First-principles data

Within DFT (r2SCAN), CdSO3 (space group R-3) is found to have a G-modulus of 19.1 GPa, a Young's modulus E of 51.7 GPa, a Poisson's coefficient ν of 0.35, a density ρ of 4.48 g/cm3, an incompressibility K of 58.2 GPa and an A^U of 1.2.
cubic Mo3 Ti1 (space group Fm3̄m) was studied in DFT (r2SCAN), where its G-modulus equals 68.6 GPa, its Young's modulus E equals 187 GPa, its Poisson's coefficient ν equals 0.36, its density ρ equals 8.96 g/cm3, its incompressibility K equals 230 GPa and its A^U equals 0.68.
Within r2SCAN+rVV10, monoclinic Ag1 Al1 Cd1 Te3 (space group Cm) is found to have a G-modulus of 15 GPa and a Young's modulus E of 40 GPa.
When VSi2 (C40, P6222) is measured, the density is 4.63 g/cm³. When VSi2 (P6222) is measured, the shear modulus is 147.9 GPa (single crystal, Hill average of measured single-crystal elastic constants), the Young's modulus is 342.6 GPa (single crystal, Hill average of measured single-crystal elastic constants), the Poisson's ratio is 0.167 and the bulk modulus is 167.2 GPa (single crystal, Hill average of measured single-crystal elastic constants). VSi2 (space group I4/mmm) was studied in DFT (r2SCAN), where its G-modulus equals 137 GPa, its Young's modulus E equals 331 GPa, its Poisson's coefficient ν equals 0.20, its density ρ equals 4.72 g/cm3, its incompressibility K equals 186 GPa and its A^U equals 2.9.